Calculations on CoMnI4 (P2221) with r²SCAN+U yield a formation energy from the elements of -0.58 eV per atom.
With PET-OMAD-S (machine-learned potential), we obtain for the thallium bismuth sulfide TlBiS2 (R-3m) (remark: without LO-TO splitting) a highest phonon wavenumber at q = 0 (without LO–TO splitting) of 233 1/cm.
Calculations on the cesium rubidium lanthanum fluoride Cs2RbLaF6 (P21/c) with DFT (PBE) yield a formation energy from the elements of -3.29 eV per atom.
With DFT (r2SCAN), we obtain for MoP2O7 (P21) a crystallographic density Dx of 3.25 g/cc, an E_compound − E_competing phases of -6 meV per atom and an atomization energy per atom of 5.47 eV per atom.
With HSE06+D3, we obtain for BiTaO4 (I41/a) a calculated minimum direct energy gap of 4.74 eV, a crystallographic density Dx of 9.69 g/cc and an E_compound − E_competing phases of 68 meV per atom. In the lab, BiTaO4 (P-1) shows a band gap of 2.77 eV (powder, UV-visible diffuse reflectance). In the lab, BiTaO4 (phase not stated) shows a density of 9.149 g/cm³ (from XRD lattice parameters).
With DFT (r2SCAN), we obtain for the Li-Mg-In compound LiMgIn (Pnma) a current spin polarisation (positive for majority spin) of 0.0 %.
With SevenNet-l3i5 (machine-learned potential), we obtain for the palladium gallium bismuth sulfide Pd3GaBiS2 (R-3m) ((10-10) biaxial strain, ε = +1.5%) an E_strain of 1.269 meV per atom and a mean in-plane stress σ∥ (positive = tensile) of 0.662 GPa.
Calculations on the thallium tantalum fluoride TlTaF6 (P312) with DFT (r2SCAN) yield a crystallographic density Dx of 5.10 g/cc and an atomization energy per atom of 5.09 eV per atom.
With DFT (r2SCAN), we obtain for rocksalt ScP (Fm-3m) (at p = 8 GPa) an electron-phonon coupling strength λ of 0.102 and an electron mean free path at 300 K of 38.68 nm.
Calculations on Hg2GeSe (P-3m1) with r²SCAN+rVV10 yield a crystallographic density Dx of 9.36 g/cc, an E_compound − E_competing phases of 43 meV per atom, an atomization energy per atom of 2.15 eV per atom and a DOS(EF) of 0.18 per eV per atom.
Calculations on Mg2BN2H (C2/m) with DFT (r2SCAN) yield a modulus of rigidity (G) of 14 GPa and a Young's modulus (Y) of 38 GPa.
Calculations on BaBrCl (F-43m) with hybrid DFT (HSE06) yield a calculated minimum direct energy gap of 6.41 eV.